Simulation summary

| crystal | space group | case | functional | remark | result | observed |
|---|---|---|---|---|---|---|
| CoCu7Sr4Ba4O24 | No. 8 | - | r²SCAN | - | net magnetization 0.04 μ_B/atom | - |
| IrTi5 | No. 12 | - | LDA | - | average DOS within approximately ±0.2 eV of the Fermi level 1.482 states/eV per atom | - |
| xenotime YPO4 | No. 141 | Hf(Y) defect, at the allowed chemical potentials that minimize its formation energy | r2SCAN with HSE06 band edges | - | formation energy at the VBM for charge state +1 -3.56 eV; formation energy at the VBM for charge state 0 2.39 eV; formation energy at the VBM for charge state -1 9.81 eV | - |
| Ga3Ir2Ba4 | No. 12 | - | r²SCAN | - | total spin moment M_spin with spin–orbit coupling (SOC) 0.58 μB per formula unit | - |
| Cu3Y4O4S4 | No. 121 | - | r²SCAN | - | CIELAB lightness 46; color coordinate a* 5; CIE 1976 b* coordinate -6; CIELAB chroma C* 8 | - |
| ZnCuIr2 | No. 99 | - | MACE-MPA-0 (machine-learned potential) | - | lowest zone-center optical phonon frequency (negative if imaginary) 105.6 cm-1 | - |
| Cu2B2S3Se | No. 5 | +2% equibiaxial strain in (001) | r²SCAN | - | static dielectric constant κ 9.5 | - |
| Sr3Al2Sn2 | Immm | - | HSE06 + spin-orbit coupling | - | intrinsic electrical conductivity in the a direction divided by the relaxation time at room temperature 170 ×10¹⁸ per Ω m s; intrinsic electrical conductivity in the a direction divided by the relaxation time at 600 K 170 ×10¹⁸ per Ω m s; intrinsic electrical conductivity in the a direction divided by the relaxation time at 900 K 170 ×10¹⁸ per Ω m s; ratio of b-axis electrical conductivity to relaxation time at room temperature without doping 170 ×10¹⁸ per Ω m s; ratio of b-axis electrical conductivity to relaxation time at 600 K without doping 170 ×10¹⁸ per Ω m s; ratio of b-axis electrical conductivity to relaxation time at 900 K without doping 160 ×10¹⁸ per Ω m s | - |
| Al5Zn | No. 65 | - | r²SCAN | - | C11 148 GPa; C12 63.7 GPa; C13 58.0 GPa; C22 148 GPa; C23 65.8 GPa; C33 147 GPa | - |
| Zr4HfSe10 | No. 164 | under uniaxial strain of +1% in the [11-20] direction | r2SCAN+rVV10 | - | strain energy 0.877 meV/atom; σ_uniaxial (tensile > 0) 1.094 GPa | - |
| ZrTi4N | C2/c | - | r²SCAN | - | average imaginary part of the interband relative permittivity (800–2500 nm) 45 | - |
| ZnCd2AsI3 | No. 6 | - | r2SCAN+rVV10 shifted to the HSE06 gap | - | refractive index in the long-wavelength limit 2.33; clamped-ion dielectric permittivity ε(∞) 5.42; index of refraction at 589 nm 2.56; long-wavelength birefringence 0.029; birefringence at 589 nm 0.108; energy at which direct absorption first reaches 1 per micrometre 1.99 eV | - |
| ZrSeS | No. 115 | - | HSE06 | - | calculated band gap Eg 0.76 eV | ZrSeS (alloy, P-3m1): band gap = 1.32 eV (optical absorption) |
| Pd4Rh3Mn2Mg4SrBa | No. 8 | - | r2SCAN+rVV10 | - | average volume per atom 20.0 Å^3/atom | - |
| Pb3Mg2Se2Te3 | R3m | - | PET-OMat-S (machine-learned potential) | without LO-TO splitting | highest phonon wavenumber at q = 0 (without LO–TO splitting) 236 cm-1 | - |
| Im-3m Nb(110) on I-42d CuInSe2(101) | - | - | r2SCAN+rVV10 | - | minimum distance across the interface d_min 2.54 Å; interface dipole potential step ΔV -0.40 eV | - |
| ScFe6Ge6 | P6/mmm | - | r²SCAN | - | mean Bader charge on scandium atoms 1.53 e; mean Bader charge on iron atoms 0.14 e; mean Bader charge on germanium atoms -0.39 e | - |
| PtPdMn2 | No. 65 | - | r²SCAN | - | mass per unit volume 11.64 g/cc; energy above the convex hull of competing phases -14 meV/atom; crystal binding energy relative to isolated atoms 4.73 eV/atom; electronic DOS g(EF) 0.09 per eV per atom | - |
| Au2TiHf | No. 12 | under uniaxial strain of +3.6% in the [100] direction | r²SCAN | - | average volume per atom 18.4 Å^3/atom | - |
| OsPbF6 | No. 2 | - | HSE06 | - | calculated band gap Eg 2.30 eV | - |
| MnHg2CsBr8 | No. 2 | - | r2SCAN+U+rVV10 | - | Vzz(Cs) -1.54 ×10²¹ V/m²; asymmetry parameter η of the Cs EFG tensor 0.86; magnitude of the Cs quadrupole coupling constant 0.128 MHz; highest NQR transition frequency for Cs 0.025 MHz | - |
| InGaP (In fraction 0.5)/InGaP (In fraction 0.4375) interface, strained to In0.4375Ga0.5625P (001) | - | - | HSE06 + spin-orbit coupling | - | Ec(second layer) - Ec(first layer) 0.0199 eV; Ev(first layer) - Ev(second layer) 0.0213 eV; calculated band gap of the first layer 1.95 eV; calculated band gap of the second layer 1.99 eV | - |
| Pt2SnSb | Pmma | - | r²SCAN | - | mean Bader atomic volume of platinum 21.6 Å³; mean Bader atomic volume of tin 18.6 Å³; mean Bader atomic volume of antimony 20.4 Å³ | - |
| Ga2Co4Mn2C | No. 139 | - | r²SCAN | - | free-carrier plasma energy without interband screening 3.37 eV; smallest eigenvalue of the unscreened plasma frequency tensor 3.23 eV; position of the lowest plasmon resonance 17.41 eV; fraction of incident sunlight absorbed by an opaque specimen 49 %; visible light transmission (VLT) through a 10 nm film 21 %; bandwidth of hyperbolic dispersion 0.00 eV | - |
| rock-salt niobium nitride (100) on top of tetragonal potassium uranate (001) | - | - | r2SCAN+rVV10 | - | minimum distance across the interface d_min 2.14 Å; interface dipole potential step ΔV 1.21 eV | - |
| Zn3As2O8 | No. 14 | V(Zn) defect, Wyckoff 4e, x = 0.02, y = 0.14, z = 0.61 | HSE06 | - | (+2/0) CTL above the VBM 1.20 eV; (+2/0) CTL below the CBM 3.18 eV; (0/-2) CTL above the VBM 1.66 eV; (0/-2) CTL below the CBM 2.72 eV | - |
| SnSrTeO6 | No. 149 | V(Te) defect | r2SCAN with HSE06 band edges | - | N_unpaired (q = +3) 1; N_unpaired (q = +2) 0.00; N_unpaired (q = +1) 1; N_unpaired (q = 0) 0.00; N_unpaired (q = -1) 1; N_unpaired (q = -2) 0.00 | - |
| Hf6O | No. 148 | - | r²SCAN | - | ε2 at 0.5 eV excluding the intraband (Drude) term 48; ε2 at 0.75 eV excluding the intraband (Drude) term 51; ε2 at 1 eV excluding the intraband (Drude) term 33; ε2 at 1.25 eV excluding the intraband (Drude) term 29; ε2 at 1.5 eV excluding the intraband (Drude) term 25; ε2 at 2 eV excluding the intraband (Drude) term 24 | - |
| CaLiRbBr4 | No. 11 | - | r2SCAN+rVV10 | - | distance to the convex hull 51 meV/atom; crystal binding energy relative to isolated atoms 3.54 eV/atom; mass per unit volume 3.53 g/cc | - |
| MoBr3 | No. 59 | - | HSE06 | - | average volume per atom 37.4 Å^3/atom | volume = 28.53 Å³/atom (diffraction) |
| rock-salt CaTe | - | - | LDA | - | second-order elastic constant C33 104 GPa; second-order elastic constant C44 19.9 GPa; second-order elastic constant C66 19.9 GPa | - |
| AlInPSb | Pm | - | MACE-MPA-0 (machine-learned potential) | - | average volume per atom 27.5 Å^3/atom | - |